DFT results

YInBi2, (110) film, about 9 Å thick by DFT-PBEsol -> calculated E_gap 0.00 eV
HfCu2Zn in P4/mmm by HSEsol+SOC -> calculated E_gap 0.00 eV
InAuHf in F4̄3m, No. 216 by DFT-HSE06 -> calculated E_gap 0.59 eV
ordered Ba₂ZnAs₀.₅P₁.₅ in Cm, No. 8 by GLLB-SC -> calculated E_gap 1.70 eV
GaNaCl₃Br in Cc, No. 9 by DD-RSH-CAM -> calculated E_gap 7.22 eV
Cu₆Pt₂Mn in C2/m, No. 12, (100) face, 5.3 Å thick by PBEsol+DMFT (remark: not the ground state) -> calculated E_gap 0.00 eV
NaSeH in R3m by DFT-HSE06 -> calculated E_gap 3.54 eV
Pa₃Sr₅O₁₂ in P6̄2m, No. 189 by DFT-HSE06 -> calculated E_gap 0.00 eV
CoOsZr₂ in R3̄m, No. 166, biaxial ε_∥ = +1.5%, (110) plane by PBEsol+DMFT (remark: not the ground state) -> calculated E_gap 0.00 eV
NbSeS in R3m, No. 160 by DFT-HSE06 -> calculated E_gap 0.61 eV
Ni₃Ge₄ in R3̄m, No. 166, using the Ir₃Ge₄ cell parameters by DFT-PBEsol -> calculated E_gap 0.00 eV
Pd₃CaBa₂Sb₄ in P4̄m2, No. 115 by DFT-HSE06 -> calculated E_gap 0.00 eV
ordered In₀.₇₅Ga₀.₂₅P in Amm2, No. 38 by HSE06@PBE -> calculated E_gap 1.27 eV; vs expt.: In0.75Ga0.25P (P63mc): band gap = 1.6 eV (nanostructure, 10 K, photoluminescence assigned to band-to-band emission)
AuHgRb₂Cl₆ in C2/m, No. 12 by r2SCAN+rVV10 -> calculated E_gap 0.38 eV
La2PdCuGe2 in P-6m2 by DFT-PBEsol -> calculated E_gap 0.00 eV
Mg₃Zr₂Hf in I4/mmm, No. 139, (110) plane strained biaxially by -3%, remaining dimensions unchanged by DFT-PBEsol -> calculated E_gap 0.00 eV